Simulation summary

monoclinic TiSb3P in Pm, ε_[010] = +2%, uniaxial
functional: PET-OMAD-S (machine-learned potential)
volume: 23.4 Å³ per atom

orthorhombic ordered Hg0.2Zn0.8S0.8Se0.2 in Imm2
functional: optPBE-vdW
volume: 22.4 Å³ per atom

hexagonal NaBeP in P6_3/mmc
functional: r²SCAN+rVV10
volume: 16.9 Å³ per atom

monoclinic ZrB8 in Cm
functional: r²SCAN
volume: 8.2 Å³ per atom

tetragonal tristrontium aluminate in I4/mmm, (100)-plane biaxial strain: +2.4%
functional: r²SCAN
volume: 13.2 Å³ per atom

C14 TiCr2 in P63/mmc, -1% biaxial strain in the (0001) plane
functional: r²SCAN
volume: 13.1 Å³ per atom
expt.: unstrained TiCr2 (P63/mmc): volume = 14.05 Å³/atom (diffraction)

hexagonal BiTeF in P6_3mc, (0001)-plane biaxial strain: +1%
functional: PET-MAD-S 1.6 (machine-learned potential)
volume: 28.3 Å³ per atom

Pb3SSe2 in P21/m
functional: optPBE-vdW
volume: 29.4 Å³ per atom

α-tin(II) sulfide in Pnma, (010)-plane biaxial strain: +2.4%
functional: vdW-DF-cx
remark: doubtful: it relaxed to a cell whose proportions differ from the given one's by over 8%
volume: 24.3 Å³ per atom
expt.: unstrained SnS (Pnma): volume = 24.19 Å³/atom (diffraction)

hexagonal AlIn2As3 in P6_322
functional: MS1
volume: 21.6 Å³ per atom

orthorhombic LaRuF7 in Cmmm
functional: r²SCAN+rVV10
volume: 15.7 Å³ per atom

tetragonal AgAlSiSe4 in I-4
functional: optB88-vdW
volume: 25.1 Å³ per atom

tetragonal MgZr2Rh in P4mm, 1.5 GPa
functional: MACE-MPA-0 (machine-learned potential)
volume: 19.3 Å³ per atom

tetragonal Li2CuPS4 in I-4
functional: PBEsol
volume: 18.3 Å³ per atom

orthorhombic ordered Mg0.5Zn0.5CuO2 in Pmm2, Pmm2 ordering, 100% unlike pairs
functional: SevenNet-l3i5 (machine-learned potential)
volume: 11.2 Å³ per atom

hexagonal NbIrZn in P-6m2
functional: LDA
volume: 14.6 Å³ per atom

Ti2TaVC4 in R-3m
functional: MACE-MPA-0 (machine-learned potential)
volume: 10.1 Å³ per atom

monoclinic Sr2BiPdO6 in P2_1/c
functional: r²SCAN
volume: 13.7 Å³ per atom

orthorhombic TiRu3O8 in Immm
functional: r²SCAN
volume: 10.6 Å³ per atom

monoclinic K2ZnZrS4 in P2/m
functional: PBEsol
volume: 22.2 Å³ per atom

monoclinic EuHPO4 in P2_1/c
functional: r²SCAN
volume: 12.1 Å³ per atom

monoclinic Sn5Te6 in C2/m
functional: r²SCAN+rVV10
volume: 32.1 Å³ per atom

monoclinic RbMnP2S7 in C2
functional: r²SCAN+rVV10
volume: 23.9 Å³ per atom

orthorhombic KTlSeO4 in Cmcm
functional: r²SCAN
volume: 18.7 Å³ per atom